{"compound": "CdCrO₃(SO₄)", "space_group": "P1̄, No. 2", "method": "r²SCAN", "density ρ [g/cm³]": 3.33, "cohesive energy of the solid [eV per atom]": 4.30}
{"compound": "SrSb₂SeF", "space_group": "Cmcm, No. 63", "method": "rev-vdW-DF2", "net magnetic moment μ [Bohr magnetons per atom]": 0.00}
{"compound": "SrPbMo₂O₈", "space_group": "I4̄, No. 82", "method": "GGA-PBEsol", "density ρ [g/cm³]": 5.842, "mean NN distance [Å]": 1.912, "lattice parameter a [Å]": 5.412, "unit-cell parameter c [Å]": 11.93, "average bond length from Sr to its 8 closest atoms [Å]": 2.583, "average bond length from Pb to its 8 closest atoms [Å]": 2.601}
{"compound": "B2 AlRu", "space_group": "Pm-3m", "method": "SevenNet-0 (machine-learned potential)", "B_0 [GPa]": 177, "experimental value": "bulk modulus = 208 GPa (polycrystal, experimental column of Table 8)"}
{"compound": "wurtzite HgTe", "method": "GGA-PBEsol", "remark": "without LO-TO splitting", "maximum zone-center phonon frequency (no LO-TO splitting) [cm⁻¹]": 136, "experimental value": "HgTe (zinc blende, F-43m): highest zone-centre phonon = 116 cm⁻¹ (film, 1.5 K, resonant Raman scattering)"}
{"compound": "zinc-blende MnTe", "method": "r²SCAN", "maximum atomic magnetic moment μ_max [Bohr magnetons]": 4.36, "volume magnetization μ_0M [T]": 0.00, "ferromagnetic stabilization energy relative to the lowest competing magnetic order [meV per magnetic atom]": -100, "experimental value": "MnTe (NiAs type, P63/mmc): ordered moment = 5 μB (for Mn)"}
{"compound": "zinc-blende InP", "space_group": "F-43m", "method": "PET-MAD-S 1.6 (machine-learned potential)", "cell volume per atom [Å³ per atom]": 25.7, "experimental value": "volume = 25.27 Å³/atom (diffraction)"}
{"compound": "(C3N3Cl3)(CCl4)", "space_group": "R3m", "method": "r2SCAN+D4", "calculated electronic band gap [eV]": 4.45}
{"compound": "KNa(N₃)₂", "space_group": "C2/m, No. 12", "method": "r2SCAN+rVV10", "cell volume per atom [Å³ per atom]": 15.9}
{"compound": "B2 CsCl", "method": "PET-OMAD-S (machine-learned potential)", "shear modulus (VRH average) [GPa]": 10.53, "E_Hill [GPa]": 26.44, "C11 [GPa]": 36.80, "C12 [GPa]": 8.64, "C44 [GPa]": 8.65, "ν_VRH": 0.256, "experimental value": "shear modulus = 10.1 GPa, Young's modulus = 25 GPa (cubic, polycrystal, 293 K), C11 = 36.83 GPa (single crystal, 286 K), C12 = 9.2 GPa (cesium chloride), C44 = 8.04 GPa (CsCl type, single crystal, 298 K), Poisson's ratio = 0.266 (298 K, adiabatic, Hill average of single-crystal elastic constants, ultrasonic)"}
{"compound": "Sc₂CuSiN₄", "space_group": "P6̄m2, No. 187", "method": "PET-OMat-S (machine-learned potential)", "lowest optical-branch frequency at the BZ center (negative for an imaginary mode) [cm⁻¹]": 110.2}
{"compound": "zinc-blende CdTe", "space_group": "F4̄3m, No. 216", "system": "at 4.5 GPa", "method": "r²SCAN", "lattice parameter a [Å]": 6.365, "density ρ [g/cm³]": 6.183, "mean NN distance [Å]": 2.756, "shortest bond length from Te to its first coordination sphere [Å]": 2.756, "longest center-to-vertex distance in the Te coordination polyhedron [Å]": 2.756, "volumetric strain [%]": -8.579, "experimental value": "CdTe (F-43m) at ambient pressure: density = 5.86 g/cm³ (300 K); CdTe (β, cubic, F-43m) at ambient pressure: a = 6.48 Å"}